B1 LiH: calculated and measured properties

TO phonon: calculated: optB86b-vdW 588 cm⁻¹; LDA 648 cm⁻¹; BEEF-vdW 550 cm⁻¹; PBEsol 621 cm⁻¹; PBE 584 cm⁻¹; B3LYP 538 cm⁻¹; HSE06 607 cm⁻¹; MS2 631 cm⁻¹; PBE0 605 cm⁻¹; vdW-DF-cx 599 cm⁻¹; r2SCAN 604 cm⁻¹; PBE+D3 682 cm⁻¹; r2SCAN+rVV10 614 cm⁻¹; r2SCAN0 614 cm⁻¹ | experiment: 584 cm⁻¹ (table mostly at 300 K); 590 cm⁻¹ (6Li isotope, infrared reflectivity); 592 cm⁻¹ (6Li isotope, infrared transmission)
Longitudinal speed of sound: calculated: MS2 10.9 km/s; r2SCAN+D4 10.8 km/s; optB86b-vdW 10.6 km/s; BEEF-vdW 10.6 km/s; vdW-DF3-opt2 10.6 km/s; PBEsol 10.78 km/s; SCAN 10.74 km/s; revPBE 10.5 km/s; PET-OMat-S (machine-learned potential) 10.52 km/s; r2SCAN 10.8 km/s; PBE 10.67 km/s; RPBE 10.5 km/s; LDA 10.96 km/s; PBEsol+D3(BJ) 11.15 km/s | experiment: 10.15 km/s (polycrystal, 298 K, 7Li isotope, Voigt average of single-crystal constants, ultrasound); 10.05 km/s (polycrystal, 298 K, 7Li isotope, ultrasound)
Lattice thermal conductivity at 300 K: calculated: Boltzmann equation in r2SCAN 22.6 W/(m K); r2SCAN 23 W/(m K); Boltzmann equation in PBEsol 25.96 W/(m K) | experiment: 0.15 W/(cm K), or 15 W/(m K) (thermal conductivity, rocksalt, 298 K); 6.91 W/(m K) (thermal conductivity, polycrystal, 323 K, pressed sample, 95% pure, in hydrogen, axial heat flux)
Young's modulus: calculated: RPBE 84.8 GPa; LDA 104.9 GPa; optB86b-vdW 91.6 GPa; revPBE+D3 120 GPa; PET-OMAD-S (machine-learned potential) 84.54 GPa; PBE0 96.4 GPa; PBEsol+D3(BJ) 108.6 GPa; PBEsol 96.06 GPa; HSE06 96.5 GPa; revPBE 85 GPa; PBE 92 GPa; r2SCAN 94.7 GPa; PBE+D3 109 GPa; vdW-DF2 84 GPa | experiment: 77.6 GPa (powder, ultrasonic pulse-echo); 78.1 GPa (polycrystal, 298 K, 6Li isotope, ultrasound); 76 GPa (polycrystal, 298 K, 7Li isotope, ultrasound); 79.3 GPa (polycrystal, 298 K, 7Li isotope, Voigt average of single-crystal constants, ultrasound)
Density: calculated: r2SCAN+D4 0.83 g/cm³; PBEsol 0.84 g/cm³; vdW-DF-cx 0.8 g/cm³; r2SCAN+rVV10 0.83 g/cm³; r2SCAN 0.82 g/cm³; PBE 0.826 g/cm³ | experiment: 783 kg/m³, or 0.783 g/cm³ (298 K, 7Li isotope); 0.78 g/cm³ (cubic, 298 K); 0.8 g/cm³ (rock-salt); 0.775 g/cm³ (298 K, X-ray lattice constant)
Static dielectric constant: calculated: r2SCAN+D3 12.5; HSE06 13.8; HSEsol 13.3; PBE0 13.7; B3LYP 16.3; revPBE 15.5; r2SCAN+D3(BJ)-ATM 12.84; LDA 14.15; PBE 14.94; RPBE 15.5; PBEsol 14.13; r2SCAN0 13; r2SCAN 13.4; revPBE+D3 11.7 | experiment: 12.9 (298 K, 7Li isotope)
Lattice constant a: calculated: revPBE+D3 3.798 Å; HSE06 3.988 Å; r2SCANh 4.002 Å; PBE 3.998 Å; LDA 3.908 Å; PBEsol 3.979 Å; LAK 4.02 Å; rev-vdW-DF2 4.006 Å; MS2 3.965 Å; PBE0 3.991 Å; r2SCAN 4.006 Å; r2SCAN+D3 3.945 Å; PBE+D3 3.878 Å; BEEF-vdW 4.021 Å | experiment: 4.08 Å (NaCl type, 298 K)
LO phonon: calculated: r2SCAN+D4 1128 cm⁻¹; PBE0 1130 cm⁻¹; revPBE+D3 1209 cm⁻¹; LDA 1099 cm⁻¹; PBEsol 1080 cm⁻¹; B3LYP 1133 cm⁻¹; RPBE 1066 cm⁻¹; PBE 1080 cm⁻¹; r2SCAN 1123 cm⁻¹; BLYP 1091 cm⁻¹; r2SCANh 1136 cm⁻¹; HSEsol 1130 cm⁻¹; HSE06 1128 cm⁻¹; PBE+D3 1149 cm⁻¹ | experiment: 140 meV, or 1130 cm⁻¹; 1129 cm⁻¹ (6Li isotope, infrared reflectivity)
Highest zone-center phonon (calculated without LO-TO splitting): calculated: PBE0 605 cm⁻¹; PET-OMat, harmonic, on a structure that the potential relaxed and DFT didn't 604 cm⁻¹; r2SCAN+rVV10 614 cm⁻¹; PBEsol 622.3 cm⁻¹; PBE 587.6 cm⁻¹; LAK 626 cm⁻¹; HSE06 607 cm⁻¹; PBE+D3(BJ) 683.6 cm⁻¹; optB86b-vdW 588 cm⁻¹; RPBE 551 cm⁻¹; r2SCAN0 614 cm⁻¹; rev-vdW-DF2 581 cm⁻¹; r2SCAN 606.5 cm⁻¹; LDA 649.3 cm⁻¹ | experiment: 590.4 cm⁻¹ (zone-centre TO phonon); 592.4 cm⁻¹
C11: calculated: PBE0 87 GPa; PET-OMAD-S (machine-learned potential) 87.12 GPa; HSE06 87.1 GPa; vdW-DF3-opt2 83.1 GPa; PBEsol 91.73 GPa; BEEF-vdW 77.6 GPa; r2SCAN+D3 94.1 GPa; r2SCAN 83.3 GPa; LDA 101.4 GPa; SCAN 82.52 GPa; r2SCAN+D4 85.08 GPa; PBE 83.04 GPa; PBE+D3 106 GPa; AM05 86.1 GPa | experiment: 67.5 GPa (NaCl type, single crystal, 298 K, 7Li isotope, ultrasonic); 63.6 GPa (single crystal, ultrasonic sound velocity); 65.31 GPa (single crystal, 298 K, natural Li isotopes, adiabatic)